{"formula": "Lu15ScO24", "sg": "C2", "case": "at 600 K", "xc": "DFT-r2SCAN", "κ_lat [W/m·K]": 5.2, "isotopically pure lattice thermal conductivity [W/m·K]": 5.2, "polycrystalline lattice thermal conductivity (100 nm grain size) [W/m·K]": 3.3, "thermal diffusivity of the lattice [mm²/s]": 1.8, "C_V per unit volume [MJ/(m³ K)]": 2.84, "anharmonic linewidth/frequency (heat-capacity-weighted, %)": 3.1}
{"formula": "gamma-MnO(OH)", "sg": "No. 14", "case": "at 300 K", "xc": "r2SCAN+U", "κ_lat [W/m·K]": 19, "isotopically pure lattice thermal conductivity [W/m·K]": 19, "polycrystalline lattice thermal conductivity (100 nm grain size) [W/m·K]": 12, "thermal diffusivity of the lattice [mm²/s]": 6.6, "C_V per unit volume [MJ/(m³ K)]": 2.89, "anharmonic linewidth/frequency (heat-capacity-weighted, %)": 1.2}
{"formula": "iron molybdenum sulfide FeMo3S4", "sg": "No. 2", "case": "at 300 K", "xc": "DFT-r2SCAN", "κ_lat [W/m·K]": 1.7, "isotopically pure lattice thermal conductivity [W/m·K]": 1.7, "polycrystalline lattice thermal conductivity (100 nm grain size) [W/m·K]": 1.3, "thermal diffusivity of the lattice [mm²/s]": 0.78, "C_V per unit volume [MJ/(m³ K)]": 2.14, "anharmonic linewidth/frequency (heat-capacity-weighted, %)": 3.5}
{"formula": "CrSiTe3", "sg": "No. 148", "case": "at 600 K", "xc": "r2SCAN+rVV10", "a-axis lattice thermal conductivity [W/m·K]": 7.5, "lattice thermal conductivity along [010] [W/m·K]": 7.5, "c-axis lattice thermal conductivity [W/m·K]": 0.78}
{"formula": "magnesium zinc oxide MgZn3O4", "sg": "No. 8", "case": "at 300 K", "xc": "DFT-r2SCAN", "κ_lat [W/m·K]": 28, "isotopically pure lattice thermal conductivity [W/m·K]": 31, "polycrystalline lattice thermal conductivity (100 nm grain size) [W/m·K]": 14, "thermal diffusivity of the lattice [mm²/s]": 10, "C_V per unit volume [MJ/(m³ K)]": 2.74, "anharmonic linewidth/frequency (heat-capacity-weighted, %)": 0.92}
{"formula": "magnesium cobalt oxide MgCoO2", "sg": "No. 11", "case": "at 600 K", "xc": "r2SCAN+U", "κ_lat [W/m·K]": 6.9, "isotopically pure lattice thermal conductivity [W/m·K]": 6.9, "polycrystalline lattice thermal conductivity (100 nm grain size) [W/m·K]": 5.2, "thermal diffusivity of the lattice [mm²/s]": 1.7, "C_V per unit volume [MJ/(m³ K)]": 4.10, "anharmonic linewidth/frequency (heat-capacity-weighted, %)": 3.5}
{"formula": "Al2CS", "sg": "No. 122", "case": "at 300 K", "xc": "DFT-r2SCAN", "κ_lat [W/m·K]": 65, "isotopically pure lattice thermal conductivity [W/m·K]": 66, "polycrystalline lattice thermal conductivity (100 nm grain size) [W/m·K]": 28, "thermal diffusivity of the lattice [mm²/s]": 33, "C_V per unit volume [MJ/(m³ K)]": 1.98, "anharmonic linewidth/frequency (heat-capacity-weighted, %)": 0.29}
{"formula": "CaPdTeO6", "sg": "P-31c", "case": "at 600 K", "xc": "DFT-r2SCAN", "a-axis lattice thermal conductivity [W/m·K]": 8.2, "lattice thermal conductivity along [010] [W/m·K]": 8.2, "c-axis lattice thermal conductivity [W/m·K]": 2.5}
{"formula": "calcium scandium rhodium oxide Ca3ScRhO6", "sg": "No. 167", "case": "at 300 K", "xc": "DFT-r2SCAN", "κ_lat [W/m·K]": 4.9, "isotopically pure lattice thermal conductivity [W/m·K]": 4.9, "polycrystalline lattice thermal conductivity (100 nm grain size) [W/m·K]": 4.1, "thermal diffusivity of the lattice [mm²/s]": 1.8, "C_V per unit volume [MJ/(m³ K)]": 2.73, "anharmonic linewidth/frequency (heat-capacity-weighted, %)": 2.2}
{"formula": "low-temperature La2WO6", "case": "at 300 K", "xc": "DFT-r2SCAN", "a-axis lattice thermal conductivity [W/m·K]": 0.94, "lattice thermal conductivity along [010] [W/m·K]": 0.73, "c-axis lattice thermal conductivity [W/m·K]": 0.90}
{"formula": "Pt2SnS6", "sg": "C2/m", "case": "at 600 K", "xc": "r2SCAN+rVV10", "a-axis lattice thermal conductivity [W/m·K]": 1.6, "lattice thermal conductivity along [010] [W/m·K]": 26, "c-axis lattice thermal conductivity [W/m·K]": 13}
{"formula": "Ba2Mg2As2O", "sg": "No. 194", "case": "at 300 K", "xc": "r2SCAN+rVV10", "κ_lat [W/m·K]": 4.0, "isotopically pure lattice thermal conductivity [W/m·K]": 4.0, "polycrystalline lattice thermal conductivity (100 nm grain size) [W/m·K]": 2.6, "thermal diffusivity of the lattice [mm²/s]": 2.6, "C_V per unit volume [MJ/(m³ K)]": 1.53, "anharmonic linewidth/frequency (heat-capacity-weighted, %)": 1.2}
{"formula": "double perovskite Ba2CoMoO6", "case": "at 300 K", "xc": "r2SCAN+U", "κ_lat [W/m·K]": 5.7, "isotopically pure lattice thermal conductivity [W/m·K]": 5.8, "polycrystalline lattice thermal conductivity (100 nm grain size) [W/m·K]": 4.1, "thermal diffusivity of the lattice [mm²/s]": 2.3, "C_V per unit volume [MJ/(m³ K)]": 2.54, "anharmonic linewidth/frequency (heat-capacity-weighted, %)": 1.8}
{"formula": "BaGa2GeSe6", "sg": "P1", "case": "at 300 K", "xc": "r2SCAN+rVV10", "a-axis lattice thermal conductivity [W/m·K]": 0.78, "lattice thermal conductivity along [010] [W/m·K]": 0.81, "c-axis lattice thermal conductivity [W/m·K]": 0.75, "measured": "BaGa2GeSe6 (R3): thermal conductivity = 0.63 W/(m K) (in the basal plane, 298 K), thermal conductivity = 0.76 W/(m K) (along c, 298 K)"}
{"formula": "magnesium indium tin oxide MgIn2SnO6", "sg": "No. 146", "case": "at 600 K", "xc": "DFT-r2SCAN", "κ_lat [W/m·K]": 5.0, "isotopically pure lattice thermal conductivity [W/m·K]": 5.0, "polycrystalline lattice thermal conductivity (100 nm grain size) [W/m·K]": 3.3, "thermal diffusivity of the lattice [mm²/s]": 1.6, "C_V per unit volume [MJ/(m³ K)]": 3.23, "anharmonic linewidth/frequency (heat-capacity-weighted, %)": 3.4}
{"formula": "ZnIn2SnO6", "sg": "R3", "case": "at 600 K", "xc": "DFT-r2SCAN", "a-axis lattice thermal conductivity [W/m·K]": 3.5, "lattice thermal conductivity along [010] [W/m·K]": 3.5, "c-axis lattice thermal conductivity [W/m·K]": 3.3}